K2CdSb(SH)S3 [P-1, no. 2]; HSE06; electronic permittivity: 4.09; refractive index: 2.02; birefringence: 0.213; reflectance below the gap: 0.114; electronic polarisability: 27.8 Å³ per formula unit
Zr3Ti2VPd2 [C2, no. 5]; HSE06; calculated band gap: 0.0 eV
NiRh7 [Fm-3m, no. 225]; r2SCAN; nearest neighbours (Ni–Rh): 2.67 Å; nearest neighbours (Rh–Rh): 2.67 Å
CaReN3 [C2/c, no. 15]; HSE06; calculated band gap: 2.8 eV
Tb2Ti2O5S2 [I4/mmm, no. 139], at 300 kelvin; r2SCAN; median free path (heat carriers): 34 nm; median speed (heat carriers): 3.1 km/s; median lifetime (heat carriers): 11 ps
Tl2UI4Br2 [C2/m]; r²SCAN+U shifted to the HSE06 gap; calculated onset above band gap: 0.16 eV; onset of direct absorption at 10 per μm: 4.19 eV; direct absorption at 589 nm: 0.00 per μm; efficiency of an ideal solar cell 0.5 μm thick by direct absorption: 7.1 %
Ni12Cu2Si7 [P-6]; r2SCAN; reflectance (450 nm): 45 %; reflectance (550 nm): 52 %; reflectance (633 nm): 55 %; reflectance (650 nm): 56 %
hexagonal Ru(10-10)/hexagonal VP(10-10) interface; r²SCAN+rVV10; work of separation: 4.39 J/m²; shortest distance across: 2.21 Å; contact potential: -0.0904 eV
Co2CuSn4 [R-3m]; r2SCAN; calculated band gap: 0.0 eV
Ca2SeTe [R-3m]; B1WC; calculated band gap: 2.4 eV
PdSiSe3 [C2/m, no. 12], at 600 kelvin; r²SCAN+rVV10; lattice thermal conductivity within one 100 nm grain (a): 0.39 W/(m K); lattice thermal conductivity within one 100 nm grain (b): 8.3 W/(m K); lattice thermal conductivity within one 100 nm grain (c): 0.48 W/(m K)
Li2YUF8 [I-4, no. 82]; r²SCAN+U; formation energy: -3.9 eV per atom
CaCuF4 [I4/mcm, no. 140]; HSE06 (remark: with a line 98% as strong at 451 cm⁻¹); frequency of the strongest infrared line in HSE06: 310 cm⁻¹
La2RhPd3Sn2 [P3m1, no. 156]; r2SCAN; nearest neighbours (Rh–Sn): 2.72 Å; nearest neighbours (Pd–Sn): 2.75 Å; nearest neighbours (La–Rh): 2.96 Å; nearest neighbours (La–Pd): 3.05 Å
CeEuCu4Si4 [P4/mmm, no. 123]; r2SCAN; field gradient Vzz (Eu): 2.07 ×10²¹ V/m²; field gradient's asymmetry (Eu): 0.00; quadrupole coupling size (Eu): 45.2 MHz; highest NQR line (Eu): 13.6 MHz; field gradient Vzz (Cu): -1.27 ×10²¹ V/m²; field gradient's asymmetry (Cu): 0.49
Gd2O2Te [I4/mmm, no. 139]; r2SCAN; shear modulus: 41.2 GPa; Young's modulus: 106 GPa; Poisson ratio: 0.29; density: 7.95 g/cm³; hydrostatic bulk modulus: 81.2 GPa; universal anisotropy index: 1.4
Mg5SSe4 [Immm, no. 71], uniaxial [010] strain of +3.6%; PET-OMat-S (machine-learned potential); energy relative to the unstrained cell: 7.335 meV/atom; uniaxial stress, positive in tension: 3.029 GPa
HfNb3O6 [R-3, no. 148], positive charge carriers (holes); r²SCAN with spin–orbit coupling (remark: The undoped crystal's own electrons and holes change the coefficient by 10 μV/K or more up to 10¹⁸ per cm³ at 900 K, and the second set's often at heavier doping and lower temperature too. Those values hang on the gap, and on giving electrons and holes the same relaxation time. r2SCAN usually makes a gap too narrow. HSE06 gives these bands a gap of 2.00 eV); highest power factor over relaxation time (300 K): 6.9 ×10¹⁰ W/(m K² s); highest power factor over relaxation time (600 K): 12 ×10¹⁰ W/(m K² s); highest power factor over relaxation time (900 K): 13 ×10¹⁰ W/(m K² s)
AgGa2Te4 [P-42m, no. 111]; r²SCAN+rVV10; field gradient Vzz (Ag): -4.00 ×10²¹ V/m²; field gradient's asymmetry (Ag): 0.00; field gradient Vzz (Ga): 1.33 ×10²¹ V/m²; field gradient's asymmetry (Ga): 0.37; quadrupole coupling size (Ga): 5.52 MHz; highest NQR line (Ga): 2.82 MHz
Fr3PtH5 [P4/mbm, no. 127]; r²SCAN with spin–orbit coupling; valence spin splitting: 0.00 meV; valence spin splitting coefficient α: 0.00 eV Å; conduction spin splitting: 0.00 meV; conduction spin splitting coefficient α: 0.00 eV Å
cubic perovskite BaFeO3, neutral O-site vacancy (VO), under oxygen-rich conditions; r2SCAN; formation energy: 0.8 eV
Ge5S2Se3 [I4/mmm, no. 139]; LDA; formation energy: -0.3 eV per atom
ScIn2 [Cmmm, no. 65]; r2SCAN; volume: 23 Å³ per atom
tetragonal TiAl(001)/orthorhombic BiInO3(100) interface; r²SCAN+rVV10 (remark: this method failed a lab check: work of separation); work of separation: 4.38 J/m²
C7H11MnN5O7 [P-1, no. 2]; r²SCAN+rVV10; energy above hull: 108 meV/atom; cohesive energy: 4.78 eV/atom; density: 1.90 g/cm³
AgWCl6 [P-1, no. 2]; r²SCAN+U+rVV10; electron mass (at 10° from b): 0.70 m_e; electron mass (at 8° from the normal to the bc plane): 1.3 m_e; electron mass (at 21° from the normal to the ab plane): 1.9 m_e
ZnS [P3m1], at 4 GPa; PBEsol (remark: without LO-TO splitting); highest zone-center phonon: 359 cm⁻¹; vs lab value: ZnS (F-43m) at ambient pressure: highest zone-centre phonon = 277.5 cm⁻¹ (16 K, Raman scattering)
KNi2O4 [P-1, no. 2]; r²SCAN+U; nearest neighbours (Ni–O): 1.85 Å; nearest neighbours (K–O): 2.65 Å
Y2AgS [Cmcm, no. 63]; r2SCAN; unscreened plasma energy of free electrons: 3.43 eV; least unscreened plasma energy over polarisations: 1.97 eV; lowest plasmon: 12.08 eV; plasmonic quality −ε1/ε2 at 633 nm: 0.93; sunlight absorbed by an opaque piece: 42 %; daylight through a 10 nm film: 52 %
Sr2Co2O5 [P4/mmm, no. 123]; HSE06; calculated band gap: 2.5 eV
Pb3Au2Hg2Sb4 [P-3m1, no. 164]; PET-OMAD-S (machine-learned potential); volume: 27 Å³ per atom
a-SiO2/largely crystalline HfO2 with a layer of (Gd,Yb)O_x, Gd:Yb = 50:50; r²SCAN with HSE06's opening (remark: a learned potential made the glass; 4f levels left out); calculated slab gap: 4.964 eV